Experiment gives SnSr2O4 (Cmce) an optical gap of 4.6 eV (roughly, at an unstated temperature, by optical absorption).
Q: What does r2SCAN give for SnSr₂O₄ in No. 74?
A: The calculated band gap is 2.5 eV.

Q: What does r2SCAN give for the P interstitial in VTi₅C₆ in No. 12?
A: The change of the cell's net moment with one P atom added is 0.00 μB.

Q: What does r2SCAN give for MnSrOS in No. 36?
A: The energy above hull is 4 meV/atom, the cohesive energy is 4.89 eV/atom and the density is 3.93 g/cm³.

Q: What does HSE06 give for the ordered Cd₀.₂Zn₀.₈Se₀.₄Te₀.₆(112̄0) surface in No. 160 (slab thickness = 8.4 Å)?
A: The surface energy is 0.2 J/m2.

Task: estimate the r2SCAN+rVV10 result for NpPb₂Rb₃S₆ in No. 12.
Answer: calculated least direct gap 0.84 eV and calculated band gap with spin-orbit coupling 0.68 eV

Q: What does r2SCAN+U give for layered Li2MnO3 in C2/m (at 300 K)?
A: The frequency below which heat is carried in 100 nm grains (50%) is 142 cm-1 and the frequency below which heat is carried in 100 nm grains (90%) is 363 cm-1.

Task: estimate the HSE06 + SOC result for holes in WLi₄O₅ in No. 2.
Answer: Seebeck coefficient at 600 K (doping 1e+18 per cm³) 825 μV/K, Seebeck coefficient at 600 K (doping 1e+19 per cm³) 626 μV/K, Seebeck coefficient at 600 K (doping 1e+20 per cm³) 428 μV/K and Seebeck coefficient at 600 K (doping 1e+21 per cm³) 230 μV/K

Q: What does r2SCAN give for NiZrSiP in No. 129?
A: The mean Bader charge (Zr) is 1.61 e, the mean Bader charge (Ni) is 0.03 e, the mean Bader charge (Si) is -0.60 e and the mean Bader charge (P) is -1.05 e.